DFT results

CaAg2PdF6 (C2/m) | r2SCAN meta-GGA | r2SCAN gap without the coupling 1.66 eV
Ag2TiSiO5 (P4/nmm) | r2SCAN meta-GGA | r2SCAN gap without the coupling 1.85 eV
C2H4N8O2Rb2 (P21/c) | r2SCAN meta-GGA | r2SCAN gap without the coupling 4.44 eV
Sr3Ca2Si2N6 (C2/c) | r2SCAN meta-GGA | r2SCAN gap without the coupling 2.21 eV
C10H11N3O3 (P-1) | r2SCAN meta-GGA | r2SCAN gap without the coupling 2.42 eV
Zn3Ta2O8 (C2/c) | r2SCAN meta-GGA | r2SCAN gap without the coupling 4.26 eV; vs expt.: band gap 4.5 eV (powder, UV-Vis diffuse reflectance)
KAgZnS2 (Cmme) | r2SCAN meta-GGA | r2SCAN gap without the coupling 2.18 eV
NaSrP (P-62m) | r2SCAN meta-GGA | r2SCAN gap without the coupling 1.78 eV
H-type lanthanum pyrosilicate | r2SCAN meta-GGA | r2SCAN gap without the coupling 5.19 eV
AgHgInF6 (P42nm) | r2SCAN meta-GGA | r2SCAN gap without the coupling 0.65 eV
WCr2Si6 (C222) | r2SCAN meta-GGA | r2SCAN gap without the coupling 0.39 eV
C18H16B2F8N4 (P-1) | r2SCAN meta-GGA | r2SCAN gap without the coupling 2.21 eV